ZrTiGe in R3m by SCAN -> D(E) averaged from about 0.2 eV below to about 0.2 eV above E_F 0.494 states/eV per atom, mean Fermi speed 2.346 10⁵ m/s
MoSeS, two-dimensional structure by WC (remark: doubtful) -> E_vac − E_VBM 5.54 eV
LiFeO2 in No. 12 by r2SCAN+U -> crystallographic density D_x 4.38 g/cc, energy relative to the most stable decomposition products 7 meV atom⁻¹ [measured: LiFeO2 (cubic, Fm-3m): density 4.368 g/cm³ (single crystal)]
CdZnS2 in P3m1 by PET-MAD-S 1.6 (machine-learned potential) -> E_form -0.89 eV atom⁻¹
GaAl2NP2 in No. 156 by optB88-vdW (remark: doubtful: the gap is so narrow that the bands may be inverted) -> reciprocal of the direction-averaged inverse hole effective mass 0.282 mₑ
c-BN, [110] axis strained uniaxially by -2.4% by PBEsol (remark: without LO-TO splitting) -> highest optical phonon frequency at Γ 1107 cm-1 [measured: unstrained BN (zinc blende (cubic), F-43m): highest zone-centre phonon 1056 cm⁻¹ (Raman scattering)]
Tl2PdBr5Cl in No. 107 by r2SCAN+rVV10 -> magnetic moment 0.00 μB per atom
SnCu2Sb in P-6m2 by PBEsol -> crystallographic density D_x 8.199 g/cc, average nearest-neighbor distance 2.597 angstrom, lattice parameter a 4.145 angstrom, lattice constant c 5.004 angstrom, mean distance between the tin site and the 6 closest atoms 2.702 angstrom